Computed values

1. InAl2PAs2 [P3m1]: GW (G0W0 from PBE) computed band gap 1.44 eV
2. orthorhombic In1 Ir2 P1 S3 [Ima2]: DFT (r2SCAN) energy of formation -0.55 eV/atom
3. Cs2LiScCl6 [Fm-3m]: r2SCAN+rVV10 centre of the filled Cs p states -5.65 eV
4. tetragonal Ge3 La2 P1 Pt4 [P4mm]: DFT (r2SCAN) volume 19.0 Å³/atom
5. orthorhombic Hf3 O8 Si1 [Cmmm]: DFT (PBEsol) mean electronic relative permittivity 4.596, long-wavelength refractive index (mean over directions) 2.144
6. MnRhGe [Pnma]: DFT (r2SCAN) volume 14.9 Å³/atom; vs experiment: MnRhGe (Ima2): volume 14.71 Å³/atom (diffraction)
7. cubic aluminum antimonide [F-43m], +1.5% equibiaxial strain in (001), other strain components zero: PBE0 computed band gap 2.36 eV; vs experiment: unstrained AlSb (zincblende, F-43m): band gap 1.6 eV (0 K)
8. B20 osmium monosilicide: DFT (PBEsol) hole mass (harmonic mean over directions) 1.847 m_e, shear modulus (Hill average) 83.76 GPa, Young's modulus (Hill average) 224.4 GPa, elastic constant C11 274.8 GPa, elastic constant C12 212.8 GPa